Calculated properties

crystal, symmetry, system, experimental value, method, remark, ω_max(Γ) [cm-1]
KClF6, R-3, +1.5% uniaxial strain along [11-20], -, r2SCAN+D3(BJ), without LO-TO splitting, 572
AlHf2C MAX phase, P63/mmc, on the lattice of Hf2GaC, -, SevenNet-0 (machine-learned potential), without LO-TO splitting, 541
YK2O6I, Fm-3m, -, -, MACE-MPA-0 (machine-learned potential), without LO-TO splitting, 705
SnSi3Ge6, Cm, +2.25% shear strain between [010] and [100], -, SevenNet-0 (machine-learned potential), without LO-TO splitting, 337
L1₂-ordered AgPt3, -, -, -, optB88-vdW, without LO-TO splitting, 194
cesium potassium vanadium chloride (Cs2KVCl6), Fm-3m, -, -, MACE-MPA-0 (machine-learned potential), without LO-TO splitting, 278
strontium aluminum oxide (Sr3Al4O9), P-1, -, -, r2SCAN meta-GGA, without LO-TO splitting, 882
cesium chromium bromide (Cs3Cr2Br9), P63/mmc, -, -, r2SCAN+U+rVV10, without LO-TO splitting, 292
GaSeF, R3m, at 6 GPa, -, rVV10, without LO-TO splitting, 575
Ni2PdTiO6, R3, -, -, r2SCAN+U, without LO-TO splitting, 698
InCuSTe, R3m, -, -, DFT (PBEsol), without LO-TO splitting, 261
NiAs-type IrSb, -, "+3.6% uniaxial strain along [1-100], other dimensions held", -, MACE-MPA-0 (machine-learned potential), without LO-TO splitting, 153
potassium sodium selenide (KNaSe), P4/nmm, -, -, DFT (PBEsol), without LO-TO splitting, 209
ZnHgCdMgSe4, Pm, -, -, DFT (PBEsol), without LO-TO splitting, 282
Y2Au3Zn, R-3m, -, -, MACE-MPA-0 (machine-learned potential), without LO-TO splitting, 170
bismuth sulfoiodide (BiSI), C2/m, -, "BiSI (Pnma): highest zone-centre phonon 284 cm⁻¹ (film, Raman)", r2SCAN+D3(BJ), without LO-TO splitting, 286
titanium selenide (Ti3Se), Cmcm, -, -, r2SCAN meta-GGA, without LO-TO splitting, 300
lithium silver fluoride (LiAgF2), Pmma, -, -, DFT (PBEsol), doubtful: it relaxed to a cell whose proportions differ from the given one's by over 8%; without LO-TO splitting, 403
ZrTiRh intermetallic, P4/nmm, -, -, HSE06 hybrid DFT, without LO-TO splitting, 328
In4PBi2Sb, P-4m2, -, -, HSE06 hybrid DFT, without LO-TO splitting, 267
potassium lead iridium hydride (KPbIrH6), P3m1, -, -, DFT (PBEsol), without LO-TO splitting, 2019
neodymium vanadate (NdVO4), I41/amd, -, "highest zone-centre phonon 871 cm⁻¹ (zircon, single crystal, 298 K, A1g, highest Raman-active mode)", AM05, without LO-TO splitting, 879
C10H4Cl5NO2S, P-1, -3% uniaxial strain along [001], -, r2SCAN+D3(BJ), without LO-TO splitting, 3206
lithium aluminum fluoride (Li2AlF5), Cmcm, -, -, r2SCAN meta-GGA, has imaginary modes; without LO-TO splitting, 738